crystal & symmetry & functional & remark & result & experiment \\
\hline
tetragonal Ni$_{3}$Pd$_{5}$Cu$_{4}$ & P4/mmm, No. 123 & DFT-r2SCAN & the magnetic order is undecided & largest atomic magnetic moment 0.90 Bohr magnetons; magnetic polarization J 0.21 T; magnitude of the spin polarisation of the Fermi-level density of states 53 %; energy of the lowest non-ferromagnetic order relative to the ferromagnetic state 1 meV per magnetic atom & - \\
cubic Mn$_{3}$GeC & Pm$\bar{3}$m, No. 221 & DFT-r2SCAN & - & largest atomic magnetic moment 0.99 Bohr magnetons; magnetic polarization J 0.65 T & - \\
CaV3O8 & P21/m & r2SCAN+U & - & largest atomic magnetic moment 0.64 Bohr magnetons; magnetic polarization J 0.00 T; energy of the lowest non-ferromagnetic order relative to the ferromagnetic state -20 meV per magnetic atom & - \\
CuFeIrS4 & Imma & DFT-r2SCAN & - & largest atomic magnetic moment 1.98 Bohr magnetons; magnetic polarization J 0.00 T; magnitude of the spin polarisation of the Fermi-level density of states 0.00 %; energy of the lowest non-ferromagnetic order relative to the ferromagnetic state -5 meV per magnetic atom & - \\
Cs2FeO4 & Pnma & DFT-r2SCAN & the magnetic order is undecided & largest atomic magnetic moment 1.28 Bohr magnetons; magnetic polarization J 0.00 T; energy of the lowest non-ferromagnetic order relative to the ferromagnetic state -1 meV per magnetic atom & - \\
cubic Co$_{4}$B$_{6}$O$_{13}$ & I$\bar{4}$3m, No. 217 & r2SCAN+U & - & largest atomic magnetic moment 2.52 Bohr magnetons; magnetic polarization J 0.00 T; energy of the lowest non-ferromagnetic order relative to the ferromagnetic state -13 meV per magnetic atom & - \\
hexagonal MnCoSi & P$\bar{6}$2m, No. 189 & DFT-r2SCAN & - & largest atomic magnetic moment 3.32 Bohr magnetons; magnetic polarization J 1.39 T; magnitude of the spin polarisation of the Fermi-level density of states 69 %; energy of the lowest non-ferromagnetic order relative to the ferromagnetic state 118 meV per magnetic atom & MnCoSi (Pnma): ordered moment = 2.6 μB (for Mn, 4.2 K, neutron diffraction) \\
orthorhombic HfTi$_{2}$Al & Cmcm, No. 63 & DFT-r2SCAN & the magnetic order is undecided & largest atomic magnetic moment 0.34 Bohr magnetons; magnetic polarization J 0.00 T; magnitude of the spin polarisation of the Fermi-level density of states 0.00 %; energy of the lowest non-ferromagnetic order relative to the ferromagnetic state -3.7 meV per magnetic atom & - \\
Ba2SnMo2N4 & Immm & DFT-r2SCAN & - & largest atomic magnetic moment 0.17 Bohr magnetons; magnetic polarization J 0.00 T; magnitude of the spin polarisation of the Fermi-level density of states 0.00 %; energy of the lowest non-ferromagnetic order relative to the ferromagnetic state -14 meV per magnetic atom & - \\
trigonal Mn$_{13}$Ge$_{2}$I$_{24}$ & P$\bar{3}$, No. 147 & r2SCANh & the magnetic order is undecided & largest atomic magnetic moment 4.60 Bohr magnetons; magnetic polarization J 0.42 T & - \\
LiMgSc5V2N8 & P3m1 & DFT-PBEsol & the magnetic order is undecided & largest atomic magnetic moment 0.40 Bohr magnetons; magnetic polarization J 0.00 T; magnitude of the spin polarisation of the Fermi-level density of states 0.00 %; energy of the lowest non-ferromagnetic order relative to the ferromagnetic state -2 meV per magnetic atom & - \\
rhombohedral Mn$_{4}$Co$_{8}$GaSi$_{3}$ & R$\bar{3}$m, No. 166 & DFT-r2SCAN & - & largest atomic magnetic moment 3.02 Bohr magnetons; magnetic polarization J 1.26 T; magnitude of the spin polarisation of the Fermi-level density of states 84 %; energy of the lowest non-ferromagnetic order relative to the ferromagnetic state 66 meV per magnetic atom & - \\
Mg2CoPd & Fm-3m & DFT-r2SCAN & - & largest atomic magnetic moment 1.70 Bohr magnetons; magnetic polarization J 0.00 T; magnitude of the spin polarisation of the Fermi-level density of states 0.00 %; energy of the lowest non-ferromagnetic order relative to the ferromagnetic state -92 meV per magnetic atom & - \\
hexagonal La$_{3}$BeTiTe$_{3}$S$_{4}$ & P6$_{3}$, No. 173 & DFT-r2SCAN & - & largest atomic magnetic moment 0.62 Bohr magnetons; magnetic polarization J 0.00 T & - \\
orthorhombic YbFO & - & DFT-r2SCAN & the magnetic order is undecided & largest atomic magnetic moment 3.76 Bohr magnetons; magnetic polarization J 0.00 T; energy of the lowest non-ferromagnetic order relative to the ferromagnetic state -105 meV per magnetic atom & saturation magnetisation = 0.0143 T (orthoferrite, weak net moment of canted antiferromagnet) \\
orthorhombic Sm$_{3}$WO$_{7}$ & C222$_{1}$, No. 20 & DFT-r2SCAN & 4f moments left out; the magnetic order is undecided & largest atomic magnetic moment 0.41 Bohr magnetons; magnetic polarization J 0.08 T & - \\
A15 Ti$_{3}$Ir & Pm$\bar{3}$n, No. 223 & DFT-r2SCAN & - & largest atomic magnetic moment 0.34 Bohr magnetons; magnetic polarization J 0.07 T; magnitude of the spin polarisation of the Fermi-level density of states 1 %; energy of the lowest non-ferromagnetic order relative to the ferromagnetic state -4 meV per magnetic atom & - \\
monoclinic Bi$_{2}$CrS$_{4}$ & C2/m, No. 12 & r2SCAN+rVV10 & - & largest atomic magnetic moment 2.83 Bohr magnetons; magnetic polarization J 0.00 T; energy of the lowest non-ferromagnetic order relative to the ferromagnetic state -3 meV per magnetic atom & - \\
monoclinic MnAlSi$_{2}$ & C2/m, No. 12 & DFT-r2SCAN & the magnetic order is undecided & largest atomic magnetic moment 2.00 Bohr magnetons; magnetic polarization J 0.33 T; magnitude of the spin polarisation of the Fermi-level density of states 21 %; energy of the lowest non-ferromagnetic order relative to the ferromagnetic state 0.0 meV per magnetic atom & - \\
orthorhombic Ba$_{8}$CaCdSc$_{2}$Ru$_{2}$Mo$_{2}$O$_{24}$ & Pmm2, No. 25 & r2SCAN+U+rVV10 & - & largest atomic magnetic moment 1.50 Bohr magnetons; magnetic polarization J 0.00 T; energy of the lowest non-ferromagnetic order relative to the ferromagnetic state -28 meV per magnetic atom & - \\
monoclinic Mg$_{2}$VBr$_{6}$ & C2/m, No. 12 & r2SCAN+U+rVV10 & - & largest atomic magnetic moment 2.58 Bohr magnetons; magnetic polarization J 0.00 T; energy of the lowest non-ferromagnetic order relative to the ferromagnetic state -6 meV per magnetic atom & - \\
MnAuSi2 & Amm2 & DFT-r2SCAN & - & largest atomic magnetic moment 2.15 Bohr magnetons; magnetic polarization J 0.00 T; magnitude of the spin polarisation of the Fermi-level density of states 0.00 %; energy of the lowest non-ferromagnetic order relative to the ferromagnetic state -135 meV per magnetic atom & - \\
gamma-manganese(IV) oxide & C2/m, No. 12 & r2SCAN+U & - & largest atomic magnetic moment 2.60 Bohr magnetons; magnetic polarization J 0.40 T; energy of the lowest non-ferromagnetic order relative to the ferromagnetic state -26 meV per magnetic atom & MnO2 (rutile, P42/mnm): ordered moment = 2.34 μB (for Mn, neutron scattering) \\